First-principles data

compound, space group, case, theory, result, experiment
rock-salt ZrC, Fm-3m, -2% uniaxial strain along [111], SG4, lowest optical phonon at the zone centre (negative if imaginary) 442.0 cm⁻¹, -
NaYOsH6, "F-43m, no. 216", -, PET-MAD-S 1.6 (machine-learned potential), lowest optical phonon at the zone centre (negative if imaginary) 150.5 cm⁻¹, -
Ca3Ta2O8, R-3m, -, MACE-MPA-0 (machine-learned potential), lowest optical phonon at the zone centre (negative if imaginary) -66.20 cm⁻¹, -
Cs2CuAuO4, "Amm2, no. 38", -, PBEsol, lowest optical phonon at the zone centre (negative if imaginary) 45.97 cm⁻¹, -
CuVO3, "Cmcm, no. 63", -, r²SCAN, lowest optical phonon at the zone centre (negative if imaginary) -101.3 cm⁻¹, -
Cu3N, "Pm-3m, no. 221", -, AM05, lowest optical phonon at the zone centre (negative if imaginary) 89.99 cm⁻¹, -
SnO2, "Pbca, no. 61", -, r²SCAN, lowest optical phonon at the zone centre (negative if imaginary) 91.06 cm⁻¹; mean electronic relative permittivity 4.023; long-wavelength refractive index (mean over directions) 2.006, "SnO2 (P42/mnm): refractive index = 2 (mean index); SnO2 (rutile, P42/mnm): electronic permittivity = 4 (directional average)"
SrPt3P, "I4mm, no. 107", -, PBEsol, lowest optical phonon at the zone centre (negative if imaginary) 87.96 cm⁻¹; resistivity from phonons at 300 K (in the basal plane) 74.50 μΩ cm; resistivity from phonons at 300 K (along c) 40.24 μΩ cm; electron-phonon coupling constant λ 0.724; electrons' mean free path at 300 K 2.540 nm, -
NaLi3Be2S4, "Cm, no. 8", at 8 GPa, HSE06, lowest optical phonon at the zone centre (negative if imaginary) 154.0 cm⁻¹, -
CrB-type YCo, "Cmcm, no. 63", -, r²SCAN, lowest optical phonon at the zone centre (negative if imaginary) 92.68 cm⁻¹, -
SrIn2O4, "Pnma, no. 62", "-3% biaxial strain in the (010) plane, other dimensions held", r²SCAN, lowest optical phonon at the zone centre (negative if imaginary) 80.08 cm⁻¹; mean electronic relative permittivity 4.123; long-wavelength refractive index (mean over directions) 2.031, -
Sc2RuCu2, "I4/mmm, no. 139", -, r²SCAN, lowest optical phonon at the zone centre (negative if imaginary) 121.8 cm⁻¹, -
CuBiW2O8, P1, -, PET-MAD-S 1.6+D3(BJ) (machine-learned potential), lowest optical phonon at the zone centre (negative if imaginary) 45.43 cm⁻¹, -
InB4N5, "I-4, no. 82", -, PBEsol, lowest optical phonon at the zone centre (negative if imaginary) 268.3 cm⁻¹; mean electronic relative permittivity 5.444; long-wavelength refractive index (mean over directions) 2.333; birefringence (extraordinary less ordinary index) 0.031, -
KBaSb, P-62m, -, PET-OMat-S (machine-learned potential), lowest optical phonon at the zone centre (negative if imaginary) 46.14 cm⁻¹, -
LuScS2BrCl, "Pmm2, no. 25", -, rVV10, lowest optical phonon at the zone centre (negative if imaginary) 58.23 cm⁻¹, -
In3BP4, Imm2, -, PET-MAD-S 1.6 (machine-learned potential), lowest optical phonon at the zone centre (negative if imaginary) -91.46 cm⁻¹, -
MoRu4Co, R3, -0.8% biaxial strain in the (0001) plane, PBEsol, lowest optical phonon at the zone centre (negative if imaginary) 154.3 cm⁻¹, -
VSe2, "Pbca, no. 61", -, MACE-MPA-0 (machine-learned potential), lowest optical phonon at the zone centre (negative if imaginary) 57.27 cm⁻¹, -
Co3Ga2Al, P4/mmm, -, HSE06, lowest optical phonon at the zone centre (negative if imaginary) 137.7 cm⁻¹, -
NaLiSrSiO4, I-4, -, PBEsol, lowest optical phonon at the zone centre (negative if imaginary) 148.6 cm⁻¹; mean electronic relative permittivity 3.028; long-wavelength refractive index (mean over directions) 1.740; birefringence (extraordinary less ordinary index) 0.029, -
AlNb2C2, "Immm, no. 71", -, PBEsol, lowest optical phonon at the zone centre (negative if imaginary) 176.6 cm⁻¹, -
Hf2PtAl3, Cmmm, -, HSE06, lowest optical phonon at the zone centre (negative if imaginary) 84.45 cm⁻¹, -
Sn3PO4F3, "R3, no. 146", -, r²SCAN, lowest optical phonon at the zone centre (negative if imaginary) 61.22 cm⁻¹; mean electronic relative permittivity 3.373; long-wavelength refractive index (mean over directions) 1.837; birefringence (extraordinary less ordinary index) -0.004, "size of the birefringence = 0.027 (at 546 nm, polarizing microscope with Berek compensator)"